First-principles data

formula  space group  system  method  result  lab value
FePd2Cu  P4/mmm, #123  -  HSE06  density of electronic states g(E) within roughly 0.4 eV on either side of the Fermi level 0.331 states/eV per atom; spin polarisation of the electronic states near the Fermi level -46.49 %; max. atomic spin moment ms 3.534 μ_B  -
Ca3Pt2Ge2  Pbcm, #57  -  r2SCAN  cell volume per atom 22 Å³/atom  -
La4YS7  Cm, #8  -  r²SCAN+rVV10  number of 5d electrons per lanthanum atom in filled states 1.8; number of 4f electrons per lanthanum atom in filled states 0.2; lanthanum 4f band centre (filled states only, Fermi level at zero) -3.36 eV; number of 4d electrons per yttrium atom in filled states 1.8; number of 3p electrons per sulfur atom in filled states 4.6; sulfur 3p band centre (filled states only, Fermi level at zero) -3.98 eV  -
SrRu3Sn6  Cmcm, #63  -  r2SCAN  Sr 4d partial density of states at the Fermi level per eV per Sr atom 0.20; Ru 4d partial density of states at the Fermi level per eV per Ru atom 0.81; Sn 5s partial density of states at the Fermi level per eV per Sn atom 0.032; Sn 5p partial density of states at the Fermi level per eV per Sn atom 0.21  -
TaRuAu  I4mm, #107  -  r2SCAN  ρλ along the worst axis 173 ×10⁻¹⁶ Ω m²  -
spinel CdSc2S4  -  -  SCAN  a-axis length 10.751 Å  a = 10.726 Å (experimental value from ICSD)
Mn2VO9  P2_1, #4  -  HSE06  calculated bandgap energy 2.0 eV  -
AgMo3O6(PO4)2  P21/m  -  r²SCAN+U  average second-order on-site IFC of Ag atoms 33 N/m; average second-order on-site IFC of Mo atoms 737 N/m; average second-order on-site IFC of P atoms 979 N/m; average second-order on-site IFC of O atoms 320 N/m  -
Fe5Co5PtNi  Imm2  +1% biaxial strain in the (001) plane, other dimensions held  MACE-MPA-0 (machine-learned potential)  strain energy Es 3.006 meV per atom; half-trace of the in-plane stress tensor (compression negative) 3.930 GPa  -
CaMg7  Fm-3m, #225  -  r2SCAN  dNN(Ca–Mg) 3.29 Å; smallest magnesium–magnesium separation d_min 3.29 Å  -
WMnIr2  P4/mmm, #123  -  r2SCAN  DOS at the Fermi level 0.57 per eV per atom  -
h-boron nitride  P6_3/mmc, #194  Zn_i  HSE06  zero-phonon line (ZPL) for hole capture at q = 0 2.93 eV; Franck-Condon shift dFC for capture of a hole by a center of charge 0 0.65 eV; mean phonon energy ħω for hole capture at q = 0 79 meV; lower limit of the Huang-Rhys parameter for hole capture at q = 0 8.2; classical NMP hole-capture barrier (initial charge state 0) 2.01 eV; PL band maximum ħω_max for radiative capture of a VBM hole in charge state 0 2.28 eV  -
(001)-oriented Pd2Au3Sn2 surface  C2/m, #12  7.7 Å thick  HSE06  calculated bandgap energy 0.0 eV  -
TiV2Rh  F-43m, #216  -  r2SCAN  bulk modulus K 164 GPa  -
Si6CSn2Ge3  C2, #5  ε_biax = +0.8% in the (001) plane  HSE06  calculated direct gap Eg,dir 0.482 eV  -
(10-11)-oriented NiAs-type vanadium monophosphide surface  -  outermost layer half a layer of V, subsurface P  r2SCAN  change in distance of the outermost V atoms from the slab midplane on relaxation -0.22 Å  -